crystal & symmetry & case & method & result & measured \\
\hline
iron cobalt silicide (Fe₂CoSi) & #71 & - & r2SCAN + spin-orbit coupling & spin magnetisation 1.65 T & Fe2CoSi (F-43m): saturation moment per atom = 1.22 μB (polycrystal, 5 K, SQUID magnetometry at 5 T) \\
intermetallic RbK₂Cu₃Bi₂ & #166 & - & r²SCAN & hole mass (harmonic mean over directions) 0.568 m_e; shear modulus (Hill average) 10.82 GPa; Young's modulus (Hill average) 27.53 GPa; elastic constant C11 33.33 GPa; elastic constant C12 12.95 GPa & - \\
zirconium titanium boride (ZrTi₂B₆) & #166 & constrained to the Ti₂GaB₆ lattice & PET-OMat-S (machine-learned potential) & lowest optical phonon at the zone centre (negative if imaginary) 290.9 cm⁻¹ & - \\
BaRu2Cd & R-3m & - & PBEsol & formation energy 0.37 eV/atom & - \\
ordered BaI₀.₅Cl₁.₅ & #8 & - & rVV10 & lowest optical phonon at the zone centre (negative if imaginary) 23.97 cm⁻¹ & - \\
intermetallic TiNiPtCu & #47 & at p = 6 GPa & OFR2 & density of states within about 0.2 eV of the Fermi level 1.044 states/eV per atom; mean Fermi velocity 2.129 10⁵ m/s & - \\
intermetallic Ir₂In₂Ga & #71 & - & r²SCAN & nearest neighbours (Ir–Ga) 2.47 Å; nearest neighbours (Ir–In) 2.83 Å & - \\
tantalum sulfide (Ta₂S₅) & #15 & - & HLE16 & hole mass (harmonic mean over directions) 0.604 m_e & - \\
LiMoP2O7 & P21 & - & r2SCAN+U and HSE06 & elastic constant (C44) 59.9 GPa; elastic constant (C55) 36.5 GPa; elastic constant (C66) 67.4 GPa; elastic constant (C15) -24.8 GPa; elastic constant (C25) -27.3 GPa; elastic constant (C35) -21.8 GPa & - \\
lanthanum ruthenium aluminum boride (LaRu₂Al₂B) & #123 & - & r²SCAN & interband ε2 (3 eV) 12; interband ε2 (5 eV) 9.3 & - \\
rubidium phosphide (RbP) & #62 & - & r2SCAN+rVV10 & plasma frequency 3.22 eV; rms Fermi velocity 6.72 ×10⁵ m/s; resistivity times mean free path 36.0 ×10⁻¹⁶ Ω m²; lowest plasma frequency 0.33 eV; highest plasma frequency 5.43 eV; resistivity times mean free path along best axis 13.6 ×10⁻¹⁶ Ω m² & - \\
Cu3Au-type Pt₃Pb & - & - & r2SCAN+SOC & density of states within about 0.2 eV of the Fermi level 0.323 states/eV per atom & - \\
zinc-blende SiC & - & strontium substitutional on silicon & HSE06 & zero phonon line (electron capture at charge +1) 1.23 eV; relaxation energy (electron capture at charge +1) 0.38 eV; mean phonon energy (electron capture at charge +1) 54 meV; classical barrier to nonradiative capture (electron capture at charge +1) 0.47 eV; emission peak if radiative (electron capture at charge +1) 0.85 eV; emission width at 300 K (electron capture at charge +1) 0.38 eV & - \\
Fd-3m Bi2Ir2O7(111) on P63/m Si3N4(0001) & - & - & r2SCAN+rVV10 & shortest distance across 1.66 Å; interface dipole -0.44 eV & - \\
La4Mg5Co2 & P2/m & - & r²SCAN & elastic constant (C11) 56.2 GPa; elastic constant (C12) 26.0 GPa; elastic constant (C13) 24.3 GPa; elastic constant (C22) 55.0 GPa; elastic constant (C23) 30.6 GPa; elastic constant (C33) 60.3 GPa & - \\
Gd₂GeB₂O₈ & #60 & 300 K & r²SCAN & lattice thermal conductivity (a) 7.0 W/(m K); lattice thermal conductivity (b) 6.4 W/(m K); lattice thermal conductivity (c) 4.3 W/(m K) & - \\